Simulation summary

Within DFT (r2SCAN), intermetallic Ta2Be17 in R-3m, no. 166 is found to have a formation energy of -0.2 eV/atom.
Within r2SCAN+rVV10, C6H4INS2 in P212121, no. 19 is found to have a formation energy of 0.1 eV/atom.
Ba2MnS3 (barium manganese sulfide) in Pnma, no. 62 was studied in r2SCAN+rVV10, where its formation energy equals -2.0 eV/atom.
Rb4TlNp3Se8 (rubidium thallium neptunium selenide) in R-3m, no. 166 was studied in r2SCAN+rVV10, where its formation energy equals -1.5 eV/atom.
Cu2GeSe3 in Cc, no. 9 was studied in DFT (PBEsol), where its formation energy equals -0.2 eV/atom. Measurements on Cu2GeSe3 (Cc) find a formation enthalpy of -173.9 kJ/mol (powder, 298 K, EMF with a solid Cu+ electrolyte).
Ac3Fe2Sb6 in P2/c was studied in DFT (r2SCAN), where its formation energy equals -0.8 eV/atom.
spinel ZnFe2O4 in Fd-3m, no. 227 was studied in BLYP, where its formation energy equals -1.4 eV/atom. In the lab, it shows a formation enthalpy of -1188 kJ/mol (298.15 K, assessed experimental thermochemistry).
Ce2FeO2S2 in C2/m, no. 12 was studied in DFT (r2SCAN), where its formation energy equals -2.5 eV/atom.